Calculated properties

Li3HF2 in P3m1 by r²SCAN => m$_{e}$* (DOS) 0.85 m₀, effective density of states in the conduction band at room temperature 2e+19 cm^-3, ΔE to next CB 2.51 eV, hole mass 2.1 m₀, valence band DOS mass 5.5 m₀, 300 K effective density of valence-band states N$_{V}$ 3.2e+20 cm^-3
TaRu(111) (P4/mmm) on CaMg$_{2}$As$_{2}$(10$\bar{1}$1) (P$\bar{3}$m1) by r²SCAN+rVV10 (remark: this method failed a lab check: work of separation) => work of separation (WoS) 2.24 J/m^2
orthorhombic Cu$_{4}$SnS$_{4}$ by HSE06 => calculated band-gap energy 0.58 eV; vs observed: band gap 0.92 eV (orthorhombic room-temperature phase, powder, 300 K, diffuse reflectance spectroscopy)
Hf2Zr3N4 in P-3m1 by r²SCAN => volume per atom 13.2 Å^3/atom
YScCTe in P$\bar{3}$m1 by r²SCAN => volume-normalized absorption cross section of a small nanosphere in water (400–700 nm) 13 μm²/μm³, volume-normalized absorption cross section of a small nanosphere in water (700–1350 nm) 4.1 μm²/μm³
Zr$_{2}$Pt$_{2}$GaBi in I$\bar{4}$2d by r²SCAN (remark: without LO-TO splitting) => top zone-centre optical mode 228 cm⁻¹
Pb$_{3}$MgS$_{2}$Se$_{2}$ in R3m by r²SCAN => formation enthalpy -0.86 eV/atom
InTe in Fm-3m by PBEsol + spin-orbit coupling => plasma frequency 6.8 eV, root-mean-square Fermi velocity 1.11 ×10⁶ m/s, spin-summed density of states at the Fermi energy 0.43 per eV per atom, λ 0.64, electron-phonon coupling parameter for transport 0.74, λ$_{tr}$-weighted median phonon energy 9.5 meV; vs observed: electron–phonon coupling constant 0.63 (cubic rocksalt, by McMillan's formula, specific heat with McMillan formula)